crystal & symmetry & system & method & remark & calculated VBM–CBM gap [eV] & experiment \\
\hline
monoclinic GaAl(PO$_{4}$)$_{2}$ & C2 & - & r²SCAN & - & 5.74 & - \\
MgB2SnO6 & R-3 & - & LAK & - & 4.88 & - \\
orthorhombic MnCu$_{3}$ & Cmmm & -1.5% uniaxial strain parallel to [010] & GGA-PBEsol & not the ground state & 0.00 & - \\
orthorhombic Na$_{2}$SnTe$_{2}$ & Pnma & - & r²SCAN+rVV10 & - & 1.06 & - \\
rhombohedral SrPbLuTaO$_{6}$ & R3 & - & HSE & - & 4.26 & - \\
GaN & - & - & GW (G₀W₀@PBE) & - & 3.12 & band gap = 3.39 eV (bulk) \\
monoclinic Y$_{2}$BiO$_{3}$Br$_{3}$ & C2/m & - & r²SCAN+rVV10 & - & 4.17 & - \\
hexagonal KO & P6$_{3}$/mmc & - & GGA-PBEsol & doubtful & 2.28 & - \\
tetragonal TaCo$_{2}$Al & P4/mmm & lattice parameters set to TaRu$_{2}$Al values & r²SCAN & - & 0.00 & - \\
TlZnPS4 & I222 & - & HSE & - & 3.47 & - \\
HfZr3O8 & C2/m & - & GGA-PBE & - & 3.60 & - \\
NaB2PO6 & P21 & - & r²SCAN & - & 6.18 & - \\
trigonal Zn$_{2}$PBr & P3m1 & lattice parameters set to Zn$_{2}$PCl values & DFT-LDA & - & 0.00 & - \\
CsCl-type LaAg & Pm-3m & - & LDA (VWN) & - & 0.00 & band gap = 0 eV (a metal, no gap) \\
tetragonal MgGa$_{2}$Te$_{4}$ & I$\bar{4}$ & - & GGA-PBE & - & 1.44 & - \\
c-Na$_{3}$SbS$_{4}$ & - & +6.75% shear deformation between [001] and [110] & DFT-LDA & - & 1.63 & - \\
hexagonal LaAuGe & P6$_{3}$mc & pressure: 1.5 GPa & r²SCAN & - & 0.00 & - \\
tetragonal CaZnSe$_{2}$ & I$\bar{4}$2d & - & HSEsol & - & 2.59 & - \\
rhombohedral ordered Ga$_{0.5}$Al$_{0.5}$N(11$\bar{2}$0) surface & R3m & d$_{slab}$ = 7.8 Å & HSE06@PBE & - & 3.20 & - \\
2H-ZnS & - & (0001) plane strained biaxially by +1% & GGA-PBEsol & - & 2.15 & unstrained ZnS (2H, P63mc): band gap = 3.91 eV (2 K, gap at Gamma) \\
KNO$_{3}$ phase II & - & - & HSE & - & 5.00 & - \\
hexagonal Si$_{4}$C$_{3}$Ge & P6$_{3}$mc & - & rev-vdW-DF2 & - & 0.00 & - \\
tetragonal BeGa$_{2}$Te$_{4}$ & I$\bar{4}$ & - & DD-r²SCANH with spin-orbit coupling & - & 1.41 & - \\
beta-Si3N4 & P63/m & (0001) surface, 7.3 Å film & HSE06@PBE & - & 3.26 & bulk Si3N4 (amorphous): band gap = 5.0 eV (stoichiometric) \\